First-principles data

compound	space group	system	functional	remark	result	measured
ordered PbZr0.5Ti0.5O3	Cm, no. 8	-	r2SCAN	-	shear modulus 39.4 GPa; Young's modulus 106 GPa; Poisson ratio 0.35; density 7.81 g/cm³; hydrostatic bulk modulus 113 GPa; universal anisotropy index 4.6	PbZr0.5Ti0.5O3 (alloy): shear modulus 30 GPa (ceramic, sample possibly porous), bulk modulus 76 GPa (ceramic, sample possibly porous)
B2 W0.5Mo0.5	-	-	r2SCAN	-	wavelength (dip in reflectance) 580 nm; reflectance (dip in reflectance) 54 %	-
Ag5CuMg6	Cmmm, no. 65	-	r2SCAN	-	nearest neighbours (Mg–Cu) 2.77 Å; nearest neighbours (Mg–Ag) 2.81 Å	-
MnY2Se4	Fd-3m, no. 227	(110) surface plane, outermost layer half a layer of YSe2, subsurface YMnSe2	r2SCAN+rVV10	-	moment within spheres of topmost atoms (Mn) 4.29 μB	-
Sn2BeMgAs4	I-4, no. 82	missing Be atom (v_Be)	r2SCAN+rVV10 with HSE06 band edges	-	unpaired electrons (charge +1) 1; unpaired electrons (charge 0) 0.00; unpaired electrons (charge -2) 0.00	-
Rh6CoCr5	Immm, no. 71	-	r2SCAN	-	states at the Fermi level 0.87 per eV per atom	-
Nb4AlC2	Cmcm	dilute S solute	r2SCAN	-	heat of solution of S on C's site -0.86 eV; heat of solution of S on C's site at saturation 1.20 eV; change of volume by one atom of S on C's site 9.4 Å³	-
Ir7Sc4Si6	Im-3m, no. 229	-	r2SCAN	-	field gradient Vzz (Sc) 7.65 ×10²¹ V/m²; field gradient's asymmetry (Sc) 0.00; quadrupole coupling size (Sc) 40.7 MHz; highest NQR line (Sc) 8.72 MHz; field gradient Vzz (Si) -0.08 ×10²¹ V/m²; field gradient's asymmetry (Si) 0.00	-
MnCrP2	Pmc21, no. 26	-	r2SCAN	-	field gradient Vzz (Cr) -2.11 ×10²¹ V/m²; field gradient's asymmetry (Cr) 0.72; quadrupole coupling size (Cr) 7.64 MHz; highest NQR line (Cr) 4.14 MHz; field gradient Vzz (Mn) -3.10 ×10²¹ V/m²; field gradient's asymmetry (Mn) 0.75	-
Pt6TiMg	P4/mmm, no. 123	-	r2SCAN	-	calculated band gap 0.0 eV	-
CsKSiSe3	C2/m	-	r2SCAN+rVV10 shifted to the HSE06 gap	-	refractive index at 589 nm (along b) 2.02; refractive index at 589 nm (at 11° from a) 2.15; refractive index at 589 nm (at 48° from c) 2.17	-
GaCo4Y2Ge3	P-4m2, no. 115	-	r2SCAN	-	mean Bader basin volume (Y) 14.9 Å³; mean Bader basin volume (Co) 14.7 Å³; mean Bader basin volume (Ga) 15.0 Å³; mean Bader basin volume (Ge) 18.2 Å³	-
GaMnMg	P21/m, no. 11	-	r2SCAN	-	states at the Fermi level 0.29 per eV per atom	-
AsP3	Pm, no. 6	2D sheet, 3-layer	rVV10	doubtful	cleavage energy 0.4 J/m²	-
Li2TeO4 (lithium tellurate)	P4122, no. 91	-	r2SCAN	-	volume 11 Å³ per atom	volume 10.82 Å³/atom (diffraction)
half-Heusler IrTiSb	-	-	r2SCAN	-	density 10.40 g/cm³; energy above competing phases -230 meV/atom; cohesive energy 5.72 eV/atom	-
AlInZr	I41/amd, no. 141	-	r2SCAN	-	electrons per atom (filled shells, Al 3p) 2.0; band centre from the Fermi level (filled shells, Al 3p) -3.56 eV	-
IrB (iridium monoboride)	P-6m2, no. 187	-	a learned potential, harmonic, on a structure that the potential relaxed and DFT didn't	-	lowest optical phonon at Γ (negative if imaginary) by a learned potential 427 cm⁻¹; highest phonon at Γ without the LO shift by a learned potential 556 cm⁻¹; lowest phonon among the waves that double the cell (negative if imaginary) by a learned potential 82 cm⁻¹; most imaginary phonon (negative, or 0 if there is none) by a learned potential 0 cm⁻¹; top of the phonon spectrum by a learned potential 673 cm⁻¹; mean phonon frequency by a learned potential 331 cm⁻¹	-
ordered PbTi0.5Hf0.5O3	P4mm, no. 99	-	HSE06	-	calculated band gap 2.9 eV	-
Ru2ZrY	P4/mmm, no. 123	(001) surface plane	r2SCAN	-	work function 2.5 eV	-
TiAlNS2	C2/m, no. 12	-	r2SCAN+rVV10	-	volume 17 Å³ per atom	-
Nb3Ba4O10	I4/mmm, no. 139	-	r2SCAN	-	percent change of axes for 1 percent of volume (a) 0.32; percent change of axes for 1 percent of volume (c) 0.37	-
Ag2Pd5V	I4/mmm, no. 139	-	r2SCAN	-	elastic constant (C11) 208 GPa; elastic constant (C12) 127 GPa; elastic constant (C13) 137 GPa; elastic constant (C33) 197 GPa; elastic constant (C44) 78.6 GPa; elastic constant (C66) 81.8 GPa	-
Cd2BeSeTe2	Imm2, no. 44	-	SCAN	doubtful: it includes the strain energy of another functional's geometry	energy of formation -0.5 eV per atom	-
amorphous zinc hafnium silicon oxide (Hf/(Zn+Hf+Si) = 0.26, Si/(Zn+Hf+Si) = 0.05)	-	-	r2SCAN+rVV10	a learned potential made the glass	harmonic heat capacity (500 K) 0.457 J/(g K); harmonic heat capacity (600 K) 0.470 J/(g K)	-
ZnCu2SiSeSTe2	Cm, no. 8	-	MACE-MPA-0 (machine-learned potential)	without LO-TO splitting	top optical phonon 377 cm⁻¹	-
Al2ErGe2	P-3m1, no. 164	-	r2SCAN	-	mean Bader basin volume (Er) 16.9 Å³; mean Bader basin volume (Al) 9.1 Å³; mean Bader basin volume (Ge) 33.3 Å³	-
TiRb4O4	P-1, no. 2	-	r2SCAN	-	volume 21 Å³ per atom	-
ordered In2.5Ga0.5N2Sb	Pmm2, no. 25	-	PBEsol	-	density of states within about 0.4 eV of the Fermi level 0.166 states/eV per atom	-
Cr8Ta3Si8	Pnma, no. 62	-	HSE06	-	calculated band gap 0.0 eV	-
Ga2Ni6Sm3	Im-3m, no. 229	-	r2SCAN	-	states at the Fermi level per eV per atom of its element (Sm 5d) 0.87; states at the Fermi level per eV per atom of its element (Ni 3d) 0.48; states at the Fermi level per eV per atom of its element (Ga 4s) 0.037; states at the Fermi level per eV per atom of its element (Ga 4p) 0.78	-
SnBi12O20	I23, no. 197	missing Sn atom (v_Sn)	r2SCAN with HSE06 band edges	-	transition level above valence band (+1/-4) 1.31 eV; transition level below conduction band (+1/-4) 2.20 eV	-